Computed values

Crystal, Symmetry, System, experimental value, Method, Remark, Result
ordered PdSe1.75S0.25, #156, -, -, rVV10, -, D(E) averaged from about 0.4 eV below to about 0.4 eV above EF 0.428 states/eV per atom; mixing enthalpy with respect to P-3m1 PdSe2 and P-3m1 PdS2 1.751 meV atom⁻¹
NdVO3, P-1, -, -, r2SCAN+U, -, "RMS atomic displacement (Nd, a axis, 298 K) 0.069 Å; root-mean-square displacement of neodymium atoms along b at 298 K 0.069 Å; √⟨u_c²⟩ of Nd at 298 K 0.067 Å; RMS atomic displacement (V, a axis, 298 K) 0.057 Å; root-mean-square displacement of vanadium atoms along b at 298 K 0.057 Å; √⟨u_c²⟩ of V at 298 K 0.055 Å"
C28H24N2O4S4, #2, under 3 GPa, "C28H24N2O4S4 (P-1) at ambient pressure: volume 10.78 Å³/atom (296 K, diffraction)", r2SCAN+rVV10, -, volume per atom 8.7 A^3/atom
K2FeP2S6, P21/c, -, -, r2SCAN shifted to the HSE06 gap, -, n∞ 2.01; high-frequency dielectric constant 4.05; real part of the complex refractive index at 589 nm 2.07; long-wavelength Δn 0.244; Δn(589 nm) 0.274; Abbe value 26
ordered Mg0.5Zn0.5Se, #156, -1% uniaxial deformation along [0001], -, WC, -, computed minimum direct band gap 1.671 eV
Ti3MoMn4, #123, -, -, r²SCAN, -, per-atom electron population of the occupied Ti(3d) states 2.9; DOS-weighted average of E − EF over occupied Ti 3d states -1.85 eV; per-atom electron population of the occupied Mo(4d) states 5.3; DOS-weighted average of E − EF over occupied Mo 4d states -3.20 eV; per-atom electron population of the occupied Mn(3d) states 5.9; DOS-weighted average of E − EF over occupied Mn 3d states -1.86 eV
Ba3Ca2Au4, #12, -, -, r²SCAN, -, daylight transmission at 10 nm thickness 59 %; width of the hyperbolic region 0.00 eV; interband ε2 averaged over 800–2500 nm 36
ordered Hf0.5Zr0.5O2, #7, "complex of an Al atom occupying a Zr lattice site and a Mg atom occupying a Hf lattice site, long-range-ordered alloy", -, PBE0, Al_Zr–Mg_Hf can rearrange into a lower defect, binding energy of the complex for Al_Zr^{-1} + Mg_Hf^{-2} → (Al_Zr-Mg_Hf)^{-3} (positive means attraction) -0.08 eV
Sc3Se4, #221, -, -, r²SCAN, -, compression modulus 81 GPa
Sr2CoO2Br2, #139, -, -, r2SCAN+U+rVV10, -, dNN(Co–O) 2.04 Å; dNN(Sr–O) 2.60 Å; dNN(Co–Br) 2.90 Å
AgZn5, #65, -, -, N12, -, D(E) averaged from about 0.2 eV below to about 0.2 eV above EF 0.294 states/eV per atom
Cu2MgSiSe2S2, #42, missing S atom, -, r2SCAN with HSE06 band edges, -, trap level Et − Ev (+2/0) 0.61 eV; trap depth Ec − Et (+2/0) 1.79 eV; trap level Et − Ev (0/-1) 1.82 eV; trap depth Ec − Et (0/-1) 0.59 eV; trap level Et − Ev (-1/-2) 2.08 eV; trap depth Ec − Et (-1/-2) 0.32 eV
ScSnTaO6, #102, -, -, r²SCAN, -, average vibrational frequency of the scandium atoms 277 cm^-1; average vibrational frequency of the tin atoms 210 cm^-1; average vibrational frequency of the tantalum atoms 171 cm^-1; average vibrational frequency of the oxygen atoms 453 cm^-1
FeSb2Se4, #12, -, -, r2SCAN+rVV10, -, electron effective mass along [010] 1.2 m₀; electron m* at 8° relative to the a axis 1.8 m₀; electron m* at 8° relative to the a–b plane normal 2.9 m₀
Tl2MnSnTe4, #121, -, -, HSE06, -, computed Eg (direct) 1.10 eV
FrAs4O6Cl, #191, 300 K, -, r2SCAN+rVV10, -, lattice thermal conductivity along the a axis within a single 100 nm grain 4.0 W/(m K); intragranular κ_lat along the b axis (grain size 100 nm) 4.0 W/(m K); lattice contribution to the thermal conductivity along c within one grain of size 100 nm 0.36 W/(m K)
alpha-MgCl2, #166, -, band gap 9.2 eV, r2SCAN+D3(BJ), -, computed minimum direct band gap 6.444 eV
Cmcm AgCuS(001) on P-6m2 GaSe(0001), -, -, -, r2SCAN+rVV10 with HSE06 band edges, -, VBM of AgCuS relative to GaSe 0.77 eV; CBM of AgCuS relative to GaSe 0.12 eV
Ca2Pd3Ga2, #12, -, -, r²SCAN, -, modulus of elasticity in shear 29.2 GPa; modulus of elasticity in tension 77.3 GPa; ν 0.32; ρ 6.55 g/cc; bulk modulus under hydrostatic loading 71.2 GPa; elastic anisotropy (universal index) 0.98
Mg5RuZn6, #65, -, -, r²SCAN, -, Drude plasma energy ħΩ_p 4.61 eV; root-mean-square Fermi velocity 6.39 ×10⁵ m/s; bulk resistivity × electron mean free path 15.8 ×10⁻¹⁶ Ω m²; lowest Drude plasma frequency 3.46 eV; Drude plasma energy (maximum over directions) 5.41 eV; resistivity scaling figure of merit ρλ for the best axis 11.3 ×10⁻¹⁶ Ω m²
K4Y3InS8, #166, -, -, r2SCAN+rVV10, -, energy above the convex hull 23 meV atom⁻¹; atomisation energy per atom 4.67 eV per atom; ρ 3.29 g/cc
InAl2SbAs2, Immm, -, -, LDA, -, min. optical phonon freq. at Γ (imag. as negative) -104.9 cm^-1
Ta2RuPtSn2, #122, N atom occupying a Sn lattice site, -, r2SCAN with HSE06 band edges, -, zero-phonon line for hole capture in charge state -2 0.90 eV; Franck–Condon relaxation energy on hole trapping by the -2 charge state 0.10 eV; PL band maximum ħω_max for radiative capture of a VBM hole in charge state -2 0.79 eV; emission FWHM at 300 K for hole capture in charge state -2 0.17 eV
ordered MnGeS0.5Te1.5, #160, -, -, PBEsol+SOC, not the ground state; doubtful, D(E) averaged from about 0.2 eV below to about 0.2 eV above EF 0.213 states/eV per atom
U2Zr, #191, -, -, vdW-DF-cx, -, D(E) averaged from about 0.2 eV below to about 0.2 eV above EF 1.973 states/eV per atom; mean Fermi velocity ⟨vF⟩ 2.010 10⁵ m/s
Ca2SnO4, #56, -, -, r²SCAN, -, enthalpy of formation -2.66 eV per atom
hexagonal Mn3Ge, P63/mmc, -, -, r²SCAN, -, modulus of elasticity in shear 61 GPa
Cs3AlF6, #139, -, -, G0W0+BSE, -, ground-state direct-exciton binding energy 1.160 eV; n at 589 nm including e–h interaction 1.476
KO2, #15, -, -, r²SCAN, -, maximum sphere-projected spin moment 0.32 μ_B; energy of the lowest competing magnetic order relative to the lowest altermagnetic order -0.4 meV per magnetic atom
Cs3AcBi2O6, #164, -, -, r2SCAN+rVV10, -, conduction-band density-of-states effective mass 2.2 m₀; Nc at 300 K 8.5e+19 cm^-3; spacing of the two lowest CBs 0.54 eV; mh* 1.9 m₀; DOS effective mass m*_DOS (holes) 4.3 m₀; valence band effective density of states Nv at 300 K 2.2e+20 cm^-3
YbHgSn, #186, under biaxial strain of +1% in the (0001) plane, -, MACE-MPA-0 (machine-learned potential), -, min. optical phonon freq. at Γ (imag. as negative) 55.29 cm^-1
Mg2PbSe4, #121, -, -, HSE06, -, min. optical phonon freq. at Γ (imag. as negative) 66.46 cm^-1